Computed values

La-Sc-Mg compound La4ScMg3 (No. 123); r²SCAN; volume 31.5 Å³ per atom
Cs2TaBr3ClI2 (Fmm2); r²SCAN+SOC; volume 38.3 Å³ per atom
K2Ac2IrO7 (R-3c); r²SCAN; volume 15.8 Å³ per atom
zinc selenide (ZnSe) (No. 160); PBEsol; volume 22.4 Å³ per atom [experiment: ZnSe (F-43m): volume = 22.76 Å³/atom (diffraction)]
yttrium boride (YB) (No. 63); r²SCAN; volume 18.5 Å³ per atom
sodium holmium chloride (NaHoCl4) (No. 13); r²SCAN+rVV10; volume 26.4 Å³ per atom
Ti-Ru-Pt compound Ti2RuPt (No. 123); r²SCAN; volume 15.0 Å³ per atom
IrAsS (No. 160); r²SCAN+D4; volume 18.3 Å³ per atom
calcium manganese aluminum selenide (Ca2MnAlSe5) (No. 36); r²SCAN; volume 23.9 Å³ per atom
barium strontium yttrium sulfide (BaSrY2S5) (No. 62); r²SCAN; volume 27.9 Å³ per atom
MgPS3F (No. 148); r²SCAN+rVV10; volume 20.6 Å³ per atom
indium tungsten oxide (In2WO5) (No. 14); r²SCAN; volume 14.0 Å³ per atom
Fr2NbSeCl5 (I4mm); PET-MAD-S 1.6 (machine-learned potential); volume 31.8 Å³ per atom
Pt-Au-Cu compound Pt2AuCu (No. 99); LDA; volume 14.3 Å³ per atom
indium aluminum selenide (In2AlSe4) (No. 121); r²SCAN; volume 29.6 Å³ per atom
barium copper telluride (Ba2CuTe4) (No. 115); r²SCAN; volume 33.0 Å³ per atom
Mg-Au-Ga compound Mg8Au2Ga3 (No. 65); r²SCAN; volume 20.9 Å³ per atom
iron gallium silicide (Fe5Ga2Si) (No. 139); r²SCAN; volume 12.2 Å³ per atom
TiTaCrRh (F-43m); r²SCAN; volume 14.7 Å³ per atom
Li3Cu3Ta2S8 (I222); r²SCAN; volume 22.0 Å³ per atom
Sc-Co-Pt compound Sc4Co2Pt (No. 166); r²SCAN; volume 17.8 Å³ per atom
C14H12BClN2O2 (No. 12); r²SCAN+rVV10; volume 10.0 Å³ per atom
P2TeS8 (No. 12); r²SCAN+rVV10; volume 26.3 Å³ per atom
CdInAlSe3Te (No. 1), uniaxial strain ε = +3.6% along [100]; r²SCAN; volume 29.6 Å³ per atom